First-principles data

crystal	symmetry	functional	volume per atom [Å^3/atom]	experiment
La2Fe2Al	Cmmm	r2SCAN	23.1	-
TiTaPtAl5	P4/mmm	SevenNet-l3i5 (machine-learned potential)	16.0	-
Sc3Pd2Mg	P4/mmm	PET-OMat-S (machine-learned potential)	19.8	-
EuGdH4	P4/mmm	r2SCAN	13.4	-
LaNiRuIn2	P4/nmm	r2SCAN	21.4	-
Zn2NpO2(PO4)2	C2/m	r2SCAN+U	12.7	-
IrGe2	Fm-3m	r2SCAN+rVV10	17.1	-
TiCu	Pmma	r2SCAN	14.2	TiCu (P4/mmm): volume 14.08 Å³/atom (diffraction)
CsTl2AgBr4	Cmcm	r2SCAN+rVV10	36.4	-
Lu3AuO6	P-1	r2SCAN	12.9	-
V2Sn	I4/mmm	PET-OMat-S (machine-learned potential)	16.0	-
Fe5Zn2Ga	I4/mmm	r2SCAN	12.4	-